At the r2SCAN+rVV10 level, Fe1 Se2 Tl1 (#12) (300 K) shows an upper cut-off frequency enclosing 50% of the integrated spectral thermal conductivity κ(ω) of 98 1/cm and an upper cut-off frequency enclosing 90% of the integrated spectral thermal conductivity κ(ω) of 262 1/cm. According to DFT-PBEsol, marcasite-type RuAs2 (Pnnm) (+2% uniaxial strain along [001]) has a lowest zone-center optical phonon frequency (negative if imaginary) of 128.3 1/cm, a directionally averaged lattice thermal conductivity κL at 300 K of 34.86 W m-1 K-1 and a mean κ_lat of the monoisotopic crystal at T = 300 K of 37.32 W m-1 K-1. Experiment gives unstrained RuAs2 (Pnnm) a thermal conductivity of 16 W/(m K) (polycrystal, 295 K, laser flash). According to DFT-HSE06, Al1 Ta6 W5 (#71) has a mean atomic volume of 16.8 Å^3/atom. According to r2SCAN+U, Ba4 Nb3 O12 V1 (#229) has a Nb quadrupolar coupling constant CQ (absolute value) of 74.3 MHz, a highest pure quadrupole resonance frequency of niobium of 12.4 MHz and an electric field gradient (EFG) Vzz at vanadium nuclei of 0.00 ×10²¹ V/m². At the r2SCAN+rVV10 level, C14H19NO (#7) shows a linear pressure coefficient of Eg of -105 meV/GPa, a computed dE_g/d ln V of 1.31 eV, a computed hydrostatic deformation potential of the lowest direct gap (dE/d ln V) of 0.65 eV and an incompressibility K of 12.4 GPa. According to DFT-r2SCAN, Ca2 Mg3 Sn4 (#64) has a (ρλ)_max (worst transport axis) of 29.0 ×10⁻¹⁶ Ω m². According to DFT-r2SCAN, BaZnCm2S5 (#140) has a ΔEf of -2.02 eV atom⁻¹. According to DFT-r2SCAN, Ga1 In1 S2 Se2 Zn1 (#5) (remark: signs depend on the cell's orientation) has a lattice contribution to the linear electro-optic coefficient r43 of -0.92 pm/V, a lattice contribution to the linear electro-optic coefficient r61 of 0.52 pm/V, a lattice contribution to the linear electro-optic coefficient r32 of -0.53 pm/V, a lattice contribution to the linear electro-optic coefficient r12 of 0.26 pm/V, a lattice contribution to the linear electro-optic coefficient r63 of -0.14 pm/V and a lattice contribution to the linear electro-optic coefficient r52 of -0.13 pm/V. According to HISS, the (10-10) surface of Ti6PtTe2 (P-62m) (18.7 Å film) has a computed E_gap of 0.00 eV. At the DFT-HSE06 level, Ba1 Bi3 F4 I1 Te3 (#156) shows a computed direct band gap of 1.92 eV and a computed energy gap including spin-orbit interaction of 1.01 eV. At the DFT-HSE06 level, the (001) facet of wolframite-type magnesium molybdate (O-terminated, with O beneath, from the bulk band edges) shows a CBM depth below vacuum of 5.13 eV. According to DFT-r2SCAN, Hf2ZrTaCo8 (R3m) has a volume magnetization μ0M of 0.64 T and a spin polarization at EF of 33 %. According to DFT-r2SCAN, In1 La2 Pd4 Si3 (#115) has an ε2^inter(0.5 eV) of 86, an ε2^inter(0.75 eV) of 39, an ε2^inter(1 eV) of 23, an ε2^inter(1.25 eV) of 17, an ε2^inter(1.5 eV) of 15 and an ε2^inter(2 eV) of 13. At the r2SCAN+rVV10 with HSE06 band edges level, PdSe(110) with an InPO4(010) overlayer shows a VBO (InPO4 relative to PdSe) of -2.03 eV and a CBO (InPO4 relative to PdSe) of 1.59 eV. According to DFT-r2SCAN, H14 Mg3 Yb4 (#189) has an electron DOS effective mass of 3.0 m_0, a CB effective density of states at 300 K of 1.3e+20 per cm³, an energy distance from the lowest conduction band to the next of 0.00 eV and an energy spacing of the two uppermost valence bands of 0.00 eV. According to r2SCAN+U, Cl6 In1 Np1 V1 (#163) has a Bader volume averaged over In sites of 33.1 Å3, a Bader volume averaged over Np sites of 21.6 Å3, a Bader volume averaged over V sites of 11.5 Å3 and a Bader volume averaged over Cl sites of 33.6 Å3. At the HSE06+D3(BJ) level, Al2 Cd1 Cl8 Zn1 (#1) shows a computed E_gap of 4.13 eV. According to DFT-r2SCAN, Al3 Mg1 Rh2 (#63) has a 450 nm reflectance of 29 %, a 550 nm reflectance of 50 %, a 633 nm reflectance of 55 % and a 650 nm reflectance of 57 %. At the r2SCAN+rVV10 level, C14H16CdN2O6 (#14) shows a ΔEf of -0.41 eV atom⁻¹. According to r2SCAN+rVV10, I4/mmm In(101) on P-4m2 AlInP2(100) [zincblende (110)] has a shortest interatomic distance across the interface of 2.56 angstrom and an interface dipole potential step ΔV of -0.85 eV. At the r2SCAN+rVV10 level, Mg1 Sb2 Sr1 (#129) shows a CIELAB lightness L* of 55, an a* coordinate in CIELAB color space of 1, a b* of -15 and a chroma in the CIE L*a*b* colour space of 15. At the DFT-r2SCAN level, SrAg2RhF8 (P2/m) shows a net magnetization of 0.08 Bohr magnetons per atom. According to r2SCAN with spin–orbit coupling, Ba3 S8 Ta2 (#10) (remark: The undoped crystal's own electrons and holes change the coefficient by 10 μV/K or more up to 10¹⁸ per cm³ at 900 K, and the second set's often at heavier doping and lower temperature too. Those values hang on the gap, and on giving electrons and holes the same relaxation time. r2SCAN usually makes a gap too narrow. HSE06 gives these bands a gap of 1.36 eV) has an intrinsic thermopower along the most conductive direction at 600 K of -173 μV/K, an intrinsic thermopower along the most conductive direction at 900 K of -161 μV/K, a 600 K undoped thermopower along the axis of second-highest σ of -519 μV/K, a 900 K undoped thermopower along the axis of second-highest σ of -446 μV/K, a Seebeck coefficient S of the undoped material at 600 K along the principal axis of lowest conductivity of -328 μV/K and a Seebeck coefficient S of the undoped material at 900 K along the principal axis of lowest conductivity of -228 μV/K. According to DFT-HSE06, Ca1 O7 Ti2 Zr1 (#15) has a computed E_gap of 4.60 eV. At the r2SCAN+rVV10 level, La2 Mn1 Se5 Sn1 (#36) shows a barycentre of the filled part of the Sn 5s band referenced to the valence band edge Ev of -5.69 eV, a Sn 5p orbital occupancy per atom of 1.8, a Se 4p orbital occupancy per atom of 4.6 and a barycentre of the filled part of the Se 4p band referenced to the valence band edge Ev of -2.82 eV. According to r2SCAN+rVV10, As3 La4 Te1 (#47) has a real relative permittivity (n² − k²) at 633 nm of 9.6 and an imaginary permittivity ε″ at 633 nm of 6.5. At the r2SCAN with spin–orbit coupling level, Fe2 Ga1 Ta1 (#225) shows an orbital moment μL of Fe for spins parallel to the c axis of 0.075 Bohr magnetons. According to DFT-r2SCAN, N4 V1 Zr4 (#87) (remark: metallic, and in good metals electrons carry most of the heat) has a bulk-to-shear modulus ratio of 1.51, a longitudinal wave speed cL of 7.40 km s⁻¹, a transverse wave speed cT of 4.39 km s⁻¹, an average elastic wave velocity vm of 4.86 km s⁻¹, a Debye temperature TD of 620 K and a κ_min of 1.7 W m-1 K-1. At the DFT-HSE06 level, the (01-1) surface of La5Gd3O12 (P1) (ending in O over La2GdO3, from the bulk band edges) shows a surface ionization potential of 5.36 eV. According to DFT-r2SCAN, Ni2 Rh1 (#15) has an orbital-resolved DOS at EF for Ni 3d (eV⁻¹ per Ni atom) of 0.84 and an orbital-resolved DOS at EF for Rh 4d (eV⁻¹ per Rh atom) of 0.68. At the PET-OMat-S (machine-learned potential) level, Al3 Mg1 Zn2 (#65) shows a ΔEf of 0.01 eV atom⁻¹. According to DFT-r2SCAN, In1 Rh3 Te5 (#10) has a plasma energy ħω_p of 2.13 eV, a root-mean-square Fermi velocity of 3.16 ×10⁵ m/s, an electrical resistivity times electron MFP of 37.1 ×10⁻¹⁶ Ω m², a lowest plasma frequency ωp of 1.26 eV, a highest plasma frequency ωp in any direction of 2.96 eV and a product of resistivity and electron mean free path along the most favourable axis of 21.3 ×10⁻¹⁶ Ω m².